{"formula": "AgInS2 (chalcopyrite, I-42d, Z = 4)", "source": "lab-measured", "cell volume V [Å³]": 387.2}
{"formula": "NaMgF3 (Pnma, 20 atoms per cell, 100 K, diffraction)", "source": "lab-measured", "cell volume V [Å³]": 223.2}
{"formula": "K3VS4 (Pnma, Z = 4, diffraction)", "source": "lab-measured", "cell volume V [Å³]": 881.8}
{"formula": "RbGaSb4 (Pnma, 24 atoms per cell, synchrotron powder XRD)", "source": "lab-measured", "cell volume V [Å³]": 802.2}
{"formula": "KCdCu7Se2Cl9O8 (P63/mmc, 56 atoms per cell, diffraction)", "source": "lab-measured", "cell volume V [Å³]": 1036}
{"formula": "CsCuO (Ama2, 12 atoms per cell, diffraction)", "source": "lab-measured", "cell volume V [Å³]": 307.2}
{"formula": "Al2Ca3(SiO4)3 (grossularite, Ia-3d, 160 atoms per cell)", "source": "lab-measured", "cell volume V [Å³]": 1672}
{"formula": "GeSe (high-temperature cubic B1, Fm-3m, 8 atoms per cell)", "source": "lab-measured", "cell volume V [Å³]": 188.1}